Computed values

Q: What does r²SCAN give for RhIrAl2 [P4/mmm]?
A: The calculated band gap with SOC is 0.00 eV.

Task: estimate the PBEsol+DMFT result for orthorhombic Pb4PdPtBa2 [Amm2].
Answer: maximum dynamically screened moment of a d shell in the paramagnetic state 0.010 Bohr magnetons, maximum short-time (τ = 0) d-shell moment 0.634 Bohr magnetons and mass enhancement m*/m 1.002

Q: What does r2SCAN+rVV10 give for monoclinic SnBa2P2 [P21/c]?
A: The E_above_hull is 26 meV/atom, the cohesive energy is 4.03 eV/atom, the theoretical density is 4.80 g/cm³ and the formation energy with SOC is -1.026 eV/atom.

Task: estimate the r²SCAN result for MoCr2Ir5 [Fmm2].
Answer: slope of ln(magnetic moment) vs. ln(volume) 1.83 and incompressibility K 293 GPa

Q: What does LAK give for M'-YTaO4 [P2/c]?
A: The cell volume per atom is 12.6 Å^3/atom.
Experimentally, YTaO4 (P2/c) has a volume of 12.25 Å³/atom (diffraction).

Q: What does r²SCAN give for cubic InCo4Nb [F-43m]?
A: The interband part of Im ε(ω) at a photon energy of 0.5 eV is 79, the interband part of Im ε(ω) at a photon energy of 0.75 eV is 75, the interband part of Im ε(ω) at a photon energy of 1 eV is 70, the interband part of Im ε(ω) at a photon energy of 1.25 eV is 43, the interband part of Im ε(ω) at a photon energy of 1.5 eV is 35 and the interband part of Im ε(ω) at a photon energy of 2 eV is 23.

Task: estimate the r2SCAN+U, with HSE06's ε∞ result for monoclinic CuTiO3 (copper titanate) [Cc].
Answer: highest optical phonon frequency for q → 0 including the nonanalytic term 812 cm⁻¹ and Δn(0) 1.20

Q: What does HSE06 give for Rb3Mn2PdCl9 [P-3m1]?
A: The calculated VBM–CBM gap is 2.26 eV.

Q: What does r²SCAN give for hexagonal BeLiKF4 [P63]?
A: The phonon cutoff frequency is 905 cm⁻¹, the ωLO,max at Γ is 905 cm⁻¹, the arithmetic mean of the phonon frequencies is 350 cm⁻¹, the Debye temperature from the mean lattice vibrational frequency is 671 K, the maximum phonon gap width Δω_max is 166 cm⁻¹ and the zero-point vibrational energy is 65.1 meV/atom.

Task: estimate the r2SCAN+U result for triclinic KFe(HSO4)(SO4)·2H2O [P1].
Answer: net spin moment 0.21 Bohr magnetons per atom

Q: What does r²SCAN give for CoPd2S4 [Imma]?
A: The Co–S nearest-neighbor distance is 2.25 Å and the Pd–S nearest-neighbor distance is 2.32 Å.

Q: What does r²SCAN give for CaTh(BO3)2 [R-3]?
A: The E(VB) − E(VB−1) is 0.13 eV.